Calculated properties

Ag2SiO3 in Cmc21
functional: a learned potential, harmonic, at constant volume, without any electrons' part, on a structure that the potential relaxed and DFT didn't
harmonic vibrational heat capacity at T = 298 K using a machine-learning force field (MLFF): 112.8 J/(mol K)
experiment: Ag2SiO3 (amorphous): heat capacity = 30.36 cal/(mol K) (298 K)

YRu₃P₄ in #11
functional: PET-OMat, harmonic, at constant volume, on a structure that the potential relaxed and DFT didn't
harmonic vibrational heat capacity at T = 298 K using a machine-learning force field (MLFF): 175.2 J/(mol K)

Sr₃BiO₅ in #1
functional: PET-MAD, harmonic, at constant volume, on a structure that the potential relaxed and DFT didn't
harmonic vibrational heat capacity at T = 298 K using a machine-learning force field (MLFF): 192.6 J/(mol K)

Dy₂Pd₂Ga in #71
functional: a learned potential, harmonic, at constant volume, without any electrons' part, on a structure that the potential relaxed and DFT didn't
harmonic vibrational heat capacity at T = 298 K using a machine-learning force field (MLFF): 121.5 J/(mol K)

Mo4Te3 in P21/m
functional: PET-MAD, harmonic, at constant volume, on a structure that the potential relaxed and DFT didn't
harmonic vibrational heat capacity at T = 298 K using a machine-learning force field (MLFF): 168.0 J/(mol K)

Ti₂Be₂C₃ in #166
functional: a learned potential, harmonic, at constant volume, on a structure that the potential relaxed and DFT didn't
harmonic vibrational heat capacity at T = 298 K using a machine-learning force field (MLFF): 105.0 J/(mol K)

Lu7YInAl7O24 in P-1
functional: a learned potential, harmonic, at constant volume, without any electrons' part, on a structure that the potential relaxed and DFT didn't
harmonic vibrational heat capacity at T = 298 K using a machine-learning force field (MLFF): 724 J/(mol K)

YMoAlC in #15
functional: PET-MAD, harmonic, at constant volume, on a structure that the potential relaxed and DFT didn't
harmonic vibrational heat capacity at T = 298 K using a machine-learning force field (MLFF): 85.6 J/(mol K)

TaAlGe in Fdd2
functional: a learned potential, harmonic, at constant volume, without any electrons' part, on a structure that the potential relaxed and DFT didn't
harmonic vibrational heat capacity at T = 298 K using a machine-learning force field (MLFF): 68.4 J/(mol K)

Sc₅Se₂ in #15
functional: a learned potential, harmonic, at constant volume, without any electrons' part, on a structure that the potential relaxed and DFT didn't
harmonic vibrational heat capacity at T = 298 K using a machine-learning force field (MLFF): 163.8 J/(mol K)

La₃Au₅Si₂ in #8
functional: PET-MAD, harmonic, at constant volume, on a structure that the potential relaxed and DFT didn't
harmonic vibrational heat capacity at T = 298 K using a machine-learning force field (MLFF): 241 J/(mol K)

Cu2GeTeS2 in Imm2
functional: a learned potential, harmonic, at constant volume, without any electrons' part, on a structure that the potential relaxed and DFT didn't
harmonic vibrational heat capacity at T = 298 K using a machine-learning force field (MLFF): 137.4 J/(mol K)

TaW2B4 in Immm
functional: a learned potential, harmonic, at constant volume, without any electrons' part, on a structure that the potential relaxed and DFT didn't
harmonic vibrational heat capacity at T = 298 K using a machine-learning force field (MLFF): 123.9 J/(mol K)

Gd₂GaSbO₇ in #74
functional: a learned potential, harmonic, at constant volume, on a structure that the potential relaxed and DFT didn't
harmonic vibrational heat capacity at T = 298 K using a machine-learning force field (MLFF): 210 J/(mol K)

NF3 in P213
functional: a learned potential, harmonic, at constant volume, on a structure that the potential relaxed and DFT didn't
harmonic vibrational heat capacity at T = 298 K using a machine-learning force field (MLFF): 69.2 J/(mol K)

Pd₃B in #62
functional: a learned potential, harmonic, at constant volume, without any electrons' part, on a structure that the potential relaxed and DFT didn't
harmonic vibrational heat capacity at T = 298 K using a machine-learning force field (MLFF): 89.2 J/(mol K)

cubic silver molybdate (Ag2MoO4)
functional: a learned potential, harmonic, at constant volume, on a structure that the potential relaxed and DFT didn't
harmonic vibrational heat capacity at T = 298 K using a machine-learning force field (MLFF): 142.1 J/(mol K)
experiment: heat capacity = 146.2 J/(mol K) (298.15 K, low-temperature calorimetry)

NiAu2ZrO4 in Pm
functional: PET-OMat, harmonic, at constant volume, on a structure that the potential relaxed and DFT didn't
harmonic vibrational heat capacity at T = 298 K using a machine-learning force field (MLFF): 164.8 J/(mol K)

β-dicalcium silicate (Ca2SiO4)
functional: a learned potential, harmonic, at constant volume, without any electrons' part, on a structure that the potential relaxed and DFT didn't
harmonic vibrational heat capacity at T = 298 K using a machine-learning force field (MLFF): 125.3 J/(mol K)
experiment: heat capacity = 30.69 cal/(mol K) (larnite, 298 K)

Mn₃ZrS₅ in #12
functional: PET-OMat, harmonic, at constant volume, on a structure that the potential relaxed and DFT didn't
harmonic vibrational heat capacity at T = 298 K using a machine-learning force field (MLFF): 207.9 J/(mol K)

GaVO₄ (gallium vanadate) in #14
functional: a learned potential, harmonic, at constant volume, without any electrons' part, on a structure that the potential relaxed and DFT didn't
harmonic vibrational heat capacity at T = 298 K using a machine-learning force field (MLFF): 107.4 J/(mol K)

Lu₂SnO₄ in #15
functional: PET-MAD, harmonic, at constant volume, on a structure that the potential relaxed and DFT didn't
harmonic vibrational heat capacity at T = 298 K using a machine-learning force field (MLFF): 144.2 J/(mol K)

cadmium thiogallate (CdGa₂S₄)
functional: a learned potential, harmonic, at constant volume, without any electrons' part, on a structure that the potential relaxed and DFT didn't
harmonic vibrational heat capacity at T = 298 K using a machine-learning force field (MLFF): 155.4 J/(mol K)
experiment: heat capacity = 162 J/(mol K) (300 K)

Y₂RuO₆ in #15
functional: PET-OMat, harmonic, at constant volume, on a structure that the potential relaxed and DFT didn't
harmonic vibrational heat capacity at T = 298 K using a machine-learning force field (MLFF): 177.3 J/(mol K)

CoGaAl in #63
functional: PET-MAD, harmonic, at constant volume, on a structure that the potential relaxed and DFT didn't
harmonic vibrational heat capacity at T = 298 K using a machine-learning force field (MLFF): 66.3 J/(mol K)

BaGa4C5 in P21/m
functional: PET-MAD, harmonic, at constant volume, on a structure that the potential relaxed and DFT didn't
harmonic vibrational heat capacity at T = 298 K using a machine-learning force field (MLFF): 165 J/(mol K)

Sb3Te5 in P-3m1
functional: PET-MAD, harmonic, at constant volume, on a structure that the potential relaxed and DFT didn't
harmonic vibrational heat capacity at T = 298 K using a machine-learning force field (MLFF): 196.0 J/(mol K)

K₆MgSi₈ in #205
functional: a learned potential, harmonic, at constant volume, without any electrons' part, on a structure that the potential relaxed and DFT didn't
harmonic vibrational heat capacity at T = 298 K using a machine-learning force field (MLFF): 344 J/(mol K)

Ni₈BeGe₃ in #6, element: Be
functional: a learned potential, harmonic, at constant volume, without any electrons' part, on a structure that the potential relaxed and DFT didn't
harmonic vibrational heat capacity at T = 298 K using a machine-learning force field (MLFF): 272 J/(mol K)

Cu₂HfO₄ in #88
functional: PET-OMat, harmonic, at constant volume, on a structure that the potential relaxed and DFT didn't
harmonic vibrational heat capacity at T = 298 K using a machine-learning force field (MLFF): 140.0 J/(mol K)

ZrRu₂O₆ in #31
functional: PET-OMat, harmonic, at constant volume, on a structure that the potential relaxed and DFT didn't
harmonic vibrational heat capacity at T = 298 K using a machine-learning force field (MLFF): 167.4 J/(mol K)

AgBiRuO4 in Pnma
functional: PET-OMat, harmonic, at constant volume, on a structure that the potential relaxed and DFT didn't
harmonic vibrational heat capacity at T = 298 K using a machine-learning force field (MLFF): 148.4 J/(mol K)